DFT results

With first-order quasi-harmonic phonons in HSE06 (with r2SCAN's k-mesh correction), we obtain for orthorhombic ordered Mg0.4Zn0.6Se0.2S0.8 in Cmc2_1, no. 36 an average linear thermal expansion coefficient at 300 K (HSE06) of 6.7 ppm/°C, an average linear CTE (300–1000 K, HSE06) of 7.6 ppm/°C, a mode-averaged Gruneisen parameter ⟨γ⟩ from HSE06 at T = 300 K of 0.75, a rate of pressure rise with temperature at constant volume (HSE06, 300 K) of 1.29 MPa/K, a HSE06-calculated bulk modulus in the Reuss approximation at T = 300 K of 63.7 GPa and a HSE06 isobaric heat capacity at 300 K of 45.4 J/(mol K).

With first-order quasi-harmonic phonons in HSE06 (with r2SCAN's k-mesh correction), we obtain for cubic La2SrO4 in Fd-3m, no. 227 an average linear thermal expansion coefficient at 300 K (HSE06) of 7.8 ppm/°C, an average linear CTE (300–1000 K, HSE06) of 8.6 ppm/°C, a mode-averaged Gruneisen parameter ⟨γ⟩ from HSE06 at T = 300 K of 1.18, a rate of pressure rise with temperature at constant volume (HSE06, 300 K) of 2.18 MPa/K, a HSE06-calculated bulk modulus in the Reuss approximation at T = 300 K of 92.4 GPa and a HSE06 isobaric heat capacity at 300 K of 154.7 J/(mol K).

With first-order quasi-harmonic phonons in HSE06 (with r2SCAN's k-mesh correction), we obtain for cubic Zn4P6N12S in I-43m, no. 217 an average linear thermal expansion coefficient at 300 K (HSE06) of 3.2 ppm/°C, an average linear CTE (300–1000 K, HSE06) of 4.5 ppm/°C, a mode-averaged Gruneisen parameter ⟨γ⟩ from HSE06 at T = 300 K of 0.75, a rate of pressure rise with temperature at constant volume (HSE06, 300 K) of 1.53 MPa/K, a HSE06-calculated bulk modulus in the Reuss approximation at T = 300 K of 160.8 GPa and a HSE06 isobaric heat capacity at 300 K of 343 J/(mol K).

Experimentally, ZrSiO4 (I41/amd) has a linear thermal expansion coefficient of 4.1 10⁻⁶/K (zircon, 293 to 873 K, natural mineral sand), a Grüneisen parameter of 0.89 (zircon, from thermal expansion, bulk modulus and specific heat, from elastic constants), a bulk modulus of 230 GPa (zircon, tetragonal, earlier measurement) and a heat capacity of 97.8 J/(mol K) (zircon, ceramic). With first-order quasi-harmonic phonons in HSE06 (with r2SCAN's k-mesh correction), we obtain for zircon-type ZrSiO4 an average linear thermal expansion coefficient at 300 K (HSE06) of 2.9 ppm/°C, an average linear CTE (300–1000 K, HSE06) of 4.0 ppm/°C, a mode-averaged Gruneisen parameter ⟨γ⟩ from HSE06 at T = 300 K of 0.76, a rate of pressure rise with temperature at constant volume (HSE06, 300 K) of 1.91 MPa/K, a HSE06-calculated bulk modulus in the Reuss approximation at T = 300 K of 217.6 GPa and a HSE06 isobaric heat capacity at 300 K of 99.6 J/(mol K).

Measurements on MgS (Fm-3m) find a bulk modulus of 78.9 GPa (powder, high-pressure equation of state) and a heat capacity of 45.58 J/(mol K) (298 K). Measurements on MgS (cubic, Fm-3m) find a linear thermal expansion coefficient of 14.6 10⁻⁶/K. With first-order quasi-harmonic phonons in HSE06 (with r2SCAN's k-mesh correction), we obtain for MgS in F-43m an average linear thermal expansion coefficient at 300 K (HSE06) of 5.5 ppm/°C, an average linear CTE (300–1000 K, HSE06) of 6.6 ppm/°C, a mode-averaged Gruneisen parameter ⟨γ⟩ from HSE06 at T = 300 K of 0.60, a rate of pressure rise with temperature at constant volume (HSE06, 300 K) of 0.96 MPa/K, a HSE06-calculated bulk modulus in the Reuss approximation at T = 300 K of 57.9 GPa and a HSE06 isobaric heat capacity at 300 K of 44.0 J/(mol K).

With first-order quasi-harmonic phonons in HSE06 (with r2SCAN's k-mesh correction), we obtain for orthorhombic magnesium orthostannate (Mg2SnO4) in Pbam, no. 55 an average linear thermal expansion coefficient at 300 K (HSE06) of 7.9 ppm/°C, an average linear CTE (300–1000 K, HSE06) of 9.6 ppm/°C, a mode-averaged Gruneisen parameter ⟨γ⟩ from HSE06 at T = 300 K of 1.25, a rate of pressure rise with temperature at constant volume (HSE06, 300 K) of 3.50 MPa/K, a HSE06-calculated bulk modulus in the Reuss approximation at T = 300 K of 145.2 GPa and a HSE06 isobaric heat capacity at 300 K of 132.3 J/(mol K).

In experiments on BeTe (F-43m), the linear thermal expansion coefficient is 7.66 10⁻⁶/K (300 K, handbook value) and the bulk modulus is 66.8 GPa. Calculations on cubic beryllium telluride (BeTe) in F-43m, no. 216 with first-order quasi-harmonic phonons in HSE06+D3 (with r2SCAN's k-mesh correction) yield an average linear thermal expansion coefficient at 300 K (HSE06) of 6.6 ppm/°C, an average linear CTE (300–1000 K, HSE06) of 8.3 ppm/°C, a mode-averaged Gruneisen parameter ⟨γ⟩ from HSE06 at T = 300 K of 0.83, a rate of pressure rise with temperature at constant volume (HSE06, 300 K) of 1.30 MPa/K, a HSE06-calculated bulk modulus in the Reuss approximation at T = 300 K of 64.9 GPa and a HSE06 isobaric heat capacity at 300 K of 40.4 J/(mol K).

With first-order quasi-harmonic phonons in HSE06 (with r2SCAN's k-mesh correction), we obtain for trigonal CaAs2O6 in P-31m, no. 162 an average linear thermal expansion coefficient at 300 K (HSE06) of 6.0 ppm/°C, an average linear CTE (300–1000 K, HSE06) of 7.5 ppm/°C, a mode-averaged Gruneisen parameter ⟨γ⟩ from HSE06 at T = 300 K of 0.86, a rate of pressure rise with temperature at constant volume (HSE06, 300 K) of 2.11 MPa/K, a HSE06-calculated bulk modulus in the Reuss approximation at T = 300 K of 116.0 GPa and a HSE06 isobaric heat capacity at 300 K of 153.9 J/(mol K).

Calculations on cubic Zn3Ag6Cu2Si2 in I-43m, no. 217 with first-order quasi-harmonic phonons in HSE06 (with r2SCAN's k-mesh correction) yield an average linear thermal expansion coefficient at 300 K (HSE06) of 21.7 ppm/°C, a mode-averaged Gruneisen parameter ⟨γ⟩ from HSE06 at T = 300 K of 2.34, a rate of pressure rise with temperature at constant volume (HSE06, 300 K) of 5.99 MPa/K, a HSE06-calculated bulk modulus in the Reuss approximation at T = 300 K of 85.1 GPa, a HSE06 isobaric heat capacity at 300 K of 326 J/(mol K) and a HSE06 volume at 300 K including vibrational effects of 15.85 Å3/atom.

When ScN (Fm-3m) is measured, the linear thermal expansion coefficient is 8.1 10⁻⁶/K (Debye-Scherrer X-ray diffraction), the bulk modulus is 221 GPa (powder, synchrotron XRD in a diamond anvil cell to 53.9 GPa) and the heat capacity is 37 J/(mol K). With first-order quasi-harmonic phonons in HSE06 (with r2SCAN's k-mesh correction), we obtain for cubic scandium nitride (ScN) an average linear thermal expansion coefficient at 300 K (HSE06) of 7.8 ppm/°C, an average linear CTE (300–1000 K, HSE06) of 9.2 ppm/°C, a mode-averaged Gruneisen parameter ⟨γ⟩ from HSE06 at T = 300 K of 1.81, a rate of pressure rise with temperature at constant volume (HSE06, 300 K) of 4.94 MPa/K, a HSE06-calculated bulk modulus in the Reuss approximation at T = 300 K of 208.9 GPa and a HSE06 isobaric heat capacity at 300 K of 38.0 J/(mol K).

Calculations on tetragonal zinc tin nitride (ZnSnN2) in P-4m2, no. 115 with first-order quasi-harmonic phonons in HSE06 (with r2SCAN's k-mesh correction) yield an average linear thermal expansion coefficient at 300 K (HSE06) of 4.5 ppm/°C, an average linear CTE (300–1000 K, HSE06) of 5.8 ppm/°C, a mode-averaged Gruneisen parameter ⟨γ⟩ from HSE06 at T = 300 K of 0.87, a rate of pressure rise with temperature at constant volume (HSE06, 300 K) of 2.01 MPa/K, a HSE06-calculated bulk modulus in the Reuss approximation at T = 300 K of 149.4 GPa and a HSE06 isobaric heat capacity at 300 K of 75.6 J/(mol K).

Calculations on Mg3Ta6O11 in P-3m1 with first-order quasi-harmonic phonons in HSE06 (with r2SCAN's k-mesh correction) yield an average linear thermal expansion coefficient at 300 K (HSE06) of 5.3 ppm/°C, an average linear CTE (300–1000 K, HSE06) of 6.6 ppm/°C, a mode-averaged Gruneisen parameter ⟨γ⟩ from HSE06 at T = 300 K of 1.18, a rate of pressure rise with temperature at constant volume (HSE06, 300 K) of 3.18 MPa/K, a HSE06-calculated bulk modulus in the Reuss approximation at T = 300 K of 199.7 GPa and a HSE06 isobaric heat capacity at 300 K of 386 J/(mol K).